Q: What does r²SCAN+U give for Cu2Ac2O5 (P4_2/m, tetragonal)?
A: The ρ is 8.26 g/cm³ and the formation energy with respect to competing phases is 54 meV per atom.

Task: estimate the r²SCAN result for Ni2Cu3 (P-3m1).
Answer: calculated bandgap energy 0.00 eV

Task: estimate the r²SCAN result for YGe2 (Cmmm, orthorhombic).
Answer: real part of the dielectric function at 633 nm -6.6 and dielectric loss factor ε″ at 633 nm wavelength 22

Task: estimate the r²SCAN+rVV10 result for C9H6O8Pb2 (P-1, triclinic).
Answer: volume per atom 10.6 Å³ per atom

Q: What does DD-RSH-CAM give for Cd on Se's site in Mg2CdSe3 (Cc) (site 4a at 0.37 0.09 0.12)?
A: The ε(+/0) − E_v is 2.56 eV and the E_c − ε(+/0) is 1.11 eV.

Task: estimate the r²SCAN+rVV10 with HSE06 band edges result for a C atom occupying an O lattice site in Te2SeO7 (Pmn2_1, orthorhombic) (2a site at (0, 0.66, 0.56)).
Answer: spectral width of the emission at room temperature (e⁻ capture, initial q = +2) 0.71 eV

Task: estimate the r²SCAN result for AlZrMg14 (Amm2, orthorhombic).
Answer: stiffness matrix element C11 90.5 GPa, stiffness matrix element C12 19.6 GPa, stiffness matrix element C13 25.7 GPa, stiffness matrix element C22 88.4 GPa, stiffness matrix element C23 31.9 GPa and stiffness matrix element C33 79.4 GPa

Q: What does r²SCAN with HSE06 band edges give for an Y vacancy in Y6SeO12 (R-3, rhombohedral)?
A: The ε(0/-) − E_v is 1.60 eV, the E_c − ε(0/-) is 2.31 eV, the ε(2-/3-) − E_v is 2.11 eV and the E_c − ε(2-/3-) is 1.80 eV.

Q: What does r²SCAN give for Al10Ga3ZnZrSc (P4mm, tetragonal)?
A: The phonon contribution to the resistivity at room temperature along the best-conducting axis is 9.32 μΩ-cm, the ρ_max/ρ_min over crystal directions is 2.99, the r2SCAN electron-phonon resistivity at 77 K in the Ziman approximation is 1.32 μΩ-cm, the phonon-limited (1/ρ)(dρ/dT) at room temperature from r2SCAN is 0.389 % per K, the Drude mean free time of electrons at room temperature from the r2SCAN functional is 12.5 fs and the plasma energy ħω_p (r2SCAN) is 5.72 eV.

Task: estimate the r²SCAN+rVV10 result for BiLaCa2N (P4/mmm, tetragonal).
Answer: small-sphere absorption in water over the 400–700 nm range 7.1 μm²/μm³ and small-sphere absorption in water over the 700–1350 nm range 17 μm²/μm³

Task: estimate the r²SCAN result for CuIrRh (P4/nmm, tetragonal).
Answer: average interband ε₂ between 800 and 2500 nm 79

Q: What does PBE0 give for half-Heusler PdErSb?
A: The B_0 is 100 GPa.

Task: estimate the r²SCAN result for CoV5 (Cmmm, orthorhombic).
Answer: elastic shear modulus 67 GPa

Q: What does r²SCAN give for ordered Mg0.4Cd0.6S (Imm2, orthorhombic) (biaxial ε_∥ = +2%, (100) plane) (remark: without LO-TO splitting)?
A: The top zone-centre optical mode is 341 cm^-1.

Q: What does r²SCAN and r²SCAN+rVV10 give for Cu3TaTe4 (P-43m)?
A: The highest polar longitudinal optical phonon frequency is 228 cm^-1.

Q: What does r²SCAN give for MnMoHf (Imma, orthorhombic)?
A: The net magnetization is 0.00 μB per atom.

Q: What does HSE06 give for Ba3Sr5Mo8O24 (P222)?
A: The largest sphere-integrated Mo moment magnitude is 0.95 μ_B.

Q: What does r²SCAN give for SnAg2Sb (C2/m, monoclinic)?
A: The electronic density of states at the Fermi level N(E_F) is 0.31 per eV per atom.

Task: estimate the r²SCAN result for GaIrSc2 (Fm-3m, cubic).
Answer: 3d-projected electron count per Sc site in the occupied bands 1.9, occupied Sc 3d band centre relative to E_F -2.49 eV, 5d-projected electron count per Ir site in the occupied bands 8.0, occupied Ir 5d band centre relative to E_F -2.98 eV, 4s-projected electron count per Ga site in the occupied bands 1.3 and occupied Ga 4s band centre relative to E_F -6.94 eV

Task: estimate the r²SCAN+rVV10 result for AlSrAs (Pnma, orthorhombic).
Answer: plasma energy 0.91 eV, root-mean-square Fermi velocity 3.64 ×10⁵ m/s, resistivity–mean free path product (ρλ) 233 ×10⁻¹⁶ Ω m², smallest principal plasma frequency 0.74 eV, highest plasma frequency ω_p in any direction 1.15 eV and ρλ product along the best axis 154 ×10⁻¹⁶ Ω m²

Task: estimate the an estimate of Ce³⁺'s light (r²SCAN+U ΔSCF and a learned potential's force constants, scaled to measurement) result for AlYB2O6 (C2/c, monoclinic).
Answer: estimated photon energy of 5d → 4f emission from trivalent cerium 3.62 eV

Q: What does PBEsol give for Zr4N3 (I4/mmm, tetragonal)?
A: The room-temperature resistivity is 32.6 μΩ-cm.

Task: estimate the r²SCAN result for ZrO2 (C2/m).
Answer: hull distance 91 meV per atom, cohesive energy per atom 7.44 eV/atom and ρ 4.59 g/cm³
Experiment gives ZrO2 (baddeleyite, P21/c) a density of 5.89 g/cm³ (specific gravity). Experiment gives ZrO2 (monoclinic, P21/c) a cohesive energy of 7.562 eV per atom (0 K).

Task: estimate the HSE06 result for AuCu3-type YTl3 (Pm-3m) (remark: doubtful: it includes the strain energy of another functional's geometry).
Answer: formation enthalpy -0.31 eV/atom

Q: What does r²SCAN give for Na4Ru(NO2)6·H2O (C2/c, monoclinic)?
A: The volume per atom is 11.7 Å³ per atom.
When it is measured, the volume is 11.95 Å³/atom (293 K, diffraction).

Q: What does r²SCAN+U give for the (10-1) facet of Ni2V2O7 (nickel(II) pyrovanadate) (P2_1/c, monoclinic)?
A: The surface energy γ is 0.75 J/m^2.

Task: estimate the r²SCAN+rVV10 with HSE06 band edges result for an AuIn2 (111) contact to 1L MoSi2N4 (remark: this method failed a lab check: a barrier's change between two contacts, against spectra).
Answer: φ_Bn 0.243 eV and φ_Bp 2.13 eV

Task: estimate the r²SCAN result for ScPd (Cmcm).
Answer: real part of the dielectric function at 633 nm -4.0 and dielectric loss factor ε″ at 633 nm wavelength 16

Task: estimate the HSE06 result for beta-iron sesquioxide.
Answer: calculated direct band gap 3.09 eV
As measured, Fe2O3 (corundum, R-3c) has a smallest direct gap of 2.58 eV (photoelectrochemical spectral response).

Task: estimate the r²SCAN+rVV10 with HSE06 band edges result for P63/mmc ScAl3C3(10-10) on R3m MoS2(0001).
Answer: ΔE_v (film relative to the substrate) 1.13 eV and ΔE_c (film relative to the substrate) 0.45 eV

Q: What does r²SCAN give for TlPr2MnTe5 (Pbam)?
A: The formation enthalpy is -1.14 eV/atom.

Task: estimate the HSE06 result for a Zn-on-Ag antisite defect in kesterite AZTS (2a site at (0, 0, 0)).
Answer: ε(+/0) − E_v 1.61 eV and E_c − ε(+/0) 0.03 eV